DFT results

We ran PBEsol on Zr2AlSi2 in Immm and found that its resistivity at 300 K is 21.9 μΩ cm.
When a-SiH (atomic ratio Si:H = 65:35, ρ = 1.953 g/cm³) is calculated with r2SCAN+rVV10 (remark: a learned potential made the glass; the alloy has partly unmixed), the harmonic heat capacity (100 K) is 0.327 J/(g K), the harmonic heat capacity (150 K) is 0.507 J/(g K), the harmonic heat capacity (200 K) is 0.659 J/(g K), the harmonic heat capacity (250 K) is 0.777 J/(g K), the harmonic heat capacity (300 K) is 0.865 J/(g K) and the harmonic heat capacity (400 K) is 0.981 J/(g K).
We ran HSE12s on a freestanding sheet of SiS2 and found that its theoretical smallest direct gap is 2.974 eV.
We ran HSE06 with spin–orbit coupling on holes in BaAs2O6 in C2/c and found that its highest power factor over relaxation time (300 K) is 9.3 ×10¹⁰ W/(m K² s), its highest power factor over relaxation time (600 K) is 17 ×10¹⁰ W/(m K² s) and its highest power factor over relaxation time (900 K) is 21 ×10¹⁰ W/(m K² s).
We ran r2SCAN+rVV10 with HSE06 band edges on Fm-3m Au(111) on I-42d CuPN2(110) (remark: this method failed a lab check: a barrier's change between two metals on one substrate) and found that its electron barrier is 2.10 eV and its hole barrier is 1.19 eV.
We ran a model fitted to full electron-phonon transport (PBEsol, on bands fitted to HSE06's) on tetragonal Ba4As2Te in I-42d, No. 122 (carriers: electrons) and found that its best power factor with electrons, as a mean over directions, by a model fitted to full matrix elements is 4.4 μW/(cm K²).
We ran r²SCAN on trigonal Ir2HfSc2 in P-3m1, No. 164 and found that its absorption of a small sphere in water (400 to 700 nm) is 13 μm²/μm³ and its absorption of a small sphere in water (700 to 1350 nm) is 6.5 μm²/μm³.
When tetragonal PuLiOTe in P4/nmm, No. 129 is calculated with r²SCAN, the nearest neighbours (Pu–O) is 2.36 Å and the nearest neighbours (Li–Te) is 2.73 Å.
When Zr6WGa2 in P-62m is calculated with r²SCAN, the resistivity times mean free path along worst axis is 31.2 ×10⁻¹⁶ Ω m².
When orthorhombic IrLaC2 in Amm2, No. 38 is calculated with r²SCAN, the electrons per atom (filled shells, C 2p) is 3.1 and the band centre from the Fermi level (filled shells, C 2p) is -5.22 eV.
When Li at the Zn position (Li_Zn) in trigonal ordered Cd0.5Zn0.5Se in P3m1, No. 156 is calculated with HSE06, the transition level above valence band (0/-1) is 0.11 eV and the transition level below conduction band (0/-1) is 1.65 eV.
When orthorhombic RbGe2Br5 in Cmcm, No. 63 is calculated with HSE06, the theoretical least direct gap is 2.22 eV and the theoretical band gap with spin-orbit coupling is 2.15 eV.
We ran r2SCAN+D4 on triclinic V5Sn6La6S22 in P-1, No. 2 and found that its exfoliation energy is 27.8 meV/Å² and its exfoliation energy without the dispersion term is 15.7 meV/Å².
When a neutral S vacancy defect (Vac_S) (next to 2 Pb, 3 Rb and 1 Th) in monoclinic PbThRb2S4 in P2/m, No. 10 (32-site supercell) is calculated with HSE06, the theoretical widest gap near the Fermi level is 1.542 eV and the theoretical gap between filled and empty levels is 1.069 eV.
When a (110) slab of orthorhombic InLaSrO4 in Pca2_1, No. 29 is calculated with r²SCAN, the surface energy is 1.14 J/m2.
When the InxAl1−xP (x = 0.75)/In0.5625Ga0.4375As0.125P0.875 heterojunction (substrate: In0.75Al0.25P(001)) is calculated with HSE06 with spin–orbit coupling, the electron barrier from the first layer into the second is -0.187 eV, the hole barrier from the first layer into the second is -0.262 eV, the theoretical first layer's gap is 1.963 eV and the theoretical second layer's gap is 1.514 eV.
When free carriers (electrons) in rhombohedral KBe2BO3F2 in R-3c, No. 167 is calculated with r2SCAN with spin–orbit coupling, the Seebeck coefficient at 300 K (doping 1e+18 per cm³) is -425 μV/K, the Seebeck coefficient at 300 K (doping 1e+19 per cm³) is -233 μV/K and the Seebeck coefficient at 300 K (doping 1e+20 per cm³) is -78 μV/K.
When (NH4)2Co(SO4)2·6H2O in P21/c is calculated with HSE06, the sizes of the largest moments within atomic spheres (Co) is 2.66 μB.
When In at the Sn position (In_Sn) in monoclinic SnPO3F in P2_1/c, No. 14 (at the allowed chemical potentials that minimize its formation energy) is calculated with r2SCAN+rVV10 with HSE06 band edges, the formation energy with Fermi level at valence band top (charge +1) is -0.09 eV, the formation energy with Fermi level at valence band top (charge 0) is 1.28 eV and the formation energy with Fermi level at valence band top (charge -1) is 3.18 eV.
When a vertical phosphorene/MoSeS heterostructure of monolayers is calculated with r2SCAN+rVV10, the binding energy is 18.79 meV/Å², the spacing is 3.387 Å and the interface dipole is -0.034 eV.
We ran r²SCAN on orthorhombic IrMn2 in Pnma, No. 62 and found that its plasma frequency is 2.94 eV, its rms Fermi velocity is 2.64 ×10⁵ m/s, its resistivity times mean free path is 16.8 ×10⁻¹⁶ Ω m², its lowest plasma frequency is 2.30 eV, its highest plasma frequency is 3.75 eV and its resistivity times mean free path along best axis is 11.2 ×10⁻¹⁶ Ω m².
We ran HSE06 on Pb at the Bi position (Pb_Bi) in monoclinic ScBiO3 in C2/c, No. 15 and found that its transition level above valence band (+1/-1) is 1.23 eV and its transition level below conduction band (+1/-1) is 2.66 eV.
We ran r²SCAN on hexagonal BaO in P6_3/mmc, No. 194 (wurtzite input cell) and found that its lowest optical phonon at the zone centre (negative if imaginary) is 78.16 cm⁻¹, its mean lattice thermal conductivity at 300 K is 6.702 W/(m K), its lattice thermal conductivity across the c axis at 300 K is 5.738 W/(m K), its lattice thermal conductivity along the c axis at 300 K is 8.630 W/(m K) and its mean lattice thermal conductivity at 300 K with a single isotope of each element is 6.719 W/(m K). In the lab, BaO (Fm-3m) shows a thermal conductivity of 3 W/(m K) (ceramic, 298 K) and a thermal conductivity of 3 W/(m K) (300 K, experimental value quoted from Landolt-Börnstein).
We ran r²SCAN on a (112) slab of tetragonal Al2Ga2La in I4/mmm, No. 139 (Ga-terminated, with LaAl2 beneath) and found that its tensile surface stress averaged over directions is 2.4 N/m.